DFT results

Cs2NpBr4F2 (C2/m) by r2SCAN+U => mean Bader charge (Cs) 0.88 e, mean Bader charge (Np) 2.43 e, mean Bader charge (Br) -0.69 e, mean Bader charge (F) -0.72 e
Ga₂HfSc (#38) by r²SCAN => resistivity times mean free path along worst axis 30.4 ×10⁻¹⁶ Ω m²
TaNa₂Cl₆ (#14) by r2SCAN+rVV10 => energy above hull 40 meV/atom, cohesive energy 3.88 eV/atom, density 3.44 g/cm³, formation energy with spin-orbit coupling -1.831 eV/atom
Pd₂MgSr (#166) by MACE-MPA-0 (machine-learned potential) => volume 24 Å³ per atom
ScIr₂/3C-SiC(110) Schottky junction by r²SCAN => interface energy 1.27 J/m²
Pt₅Ir (#65) by r²SCAN => plasma frequency 6.71 eV, rms Fermi velocity 4.03 ×10⁵ m/s, resistivity times mean free path 5.03 ×10⁻¹⁶ Ω m², lowest plasma frequency 6.44 eV, highest plasma frequency 7.12 eV, resistivity times mean free path along best axis 4.38 ×10⁻¹⁶ Ω m²
BaCu2SiS4 (I-42m) by MACE-MPA-0 (machine-learned potential) => lowest optical phonon at the zone centre (negative if imaginary) 43.38 cm⁻¹
Li3SbS3 (R-3) by HSE06@PBE => calculated widest gap near the Fermi level 2.679 eV, calculated gap between filled and empty levels 2.679 eV
SnAl₄Au₃Ba₂ (#115) by r²SCAN => states at Fermi level with spin-orbit coupling 0.48 per eV per atom
ThSr₂S₄ (#55) by r2SCAN+rVV10 => quadrupole coupling size (Th) 1746 MHz, highest NQR line (Th) 493 MHz
GaCuNb₂ (#123) by r²SCAN => states at the Fermi level 0.46 per eV per atom
Cu₅Pd₆Fe (#65) by r²SCAN => magnetisation 0.32 T, spin polarisation at Fermi level -38 %
Ti₂TlCl₆ (#12) by r2SCAN+U+rVV10 => net magnetic moment 0.3 μB per atom
Sr2UCu2S5 (C2/m), (010) surface, 3.9 Å film by HSE06 => surface electron affinity 2.4 eV
Sc₂Ba₃Sb₄ (#12) by r2SCAN+rVV10 => electron mass (at 3° from c) 1.6 m_e, electron mass (along b) 1.6 m_e, electron mass (at 3° from the normal to the bc plane) 10 m_e
MgAlAsO (Pca21) by HSE06 => calculated band gap 2.1 eV
SnNiLa₂O₆ (#14) by r2SCAN+U => bulk modulus 158 GPa
BeCN2 (Pc) by r²SCAN => bulk modulus 201 GPa
Cu₂ScLa₂ (#127) by r²SCAN => plasma frequency 2.84 eV, rms Fermi velocity 2.73 ×10⁵ m/s, resistivity times mean free path 17.7 ×10⁻¹⁶ Ω m², lowest plasma frequency 2.77 eV, highest plasma frequency 2.98 eV, resistivity times mean free path along best axis 15.5 ×10⁻¹⁶ Ω m²
Mn2ZnAl (P4/mmm) by r²SCAN => shear modulus 62.7 GPa, Young's modulus 151 GPa, Poisson ratio 0.21, density 5.95 g/cm³, hydrostatic bulk modulus 85.2 GPa, universal anisotropy index 1.9
wolframite-type WMgO₄ (#13) by r2SCAN+rVV10 => calculated band gap 3.8 eV [experiment: optical gap = 4.17 eV (at an unstated temperature, by ultraviolet–visible spectroscopy, on a sample made by solid-state reaction)]
Zn₁₃Eu (#226) by r²SCAN => interband ε2 (3 eV) 22, interband ε2 (5 eV) 3.9
Ta₂TeSe₂ (#11) by r²SCAN => mean Bader charge (Ta) 1.30 e, mean Bader charge (Te) -0.82 e, mean Bader charge (Se) -0.88 e
PbZn₂SeS₃ (#8) by PET-MAD-S 1.6+D3(BJ) (machine-learned potential) => shear modulus (Hill average) 21.87 GPa, Young's modulus (Hill average) 55.21 GPa, Poisson's ratio (Hill average) 0.262, longitudinal speed of sound in a polycrystal 3.627 km/s, transverse speed of sound in a polycrystal 2.059 km/s, elastic Debye temperature 237.6 K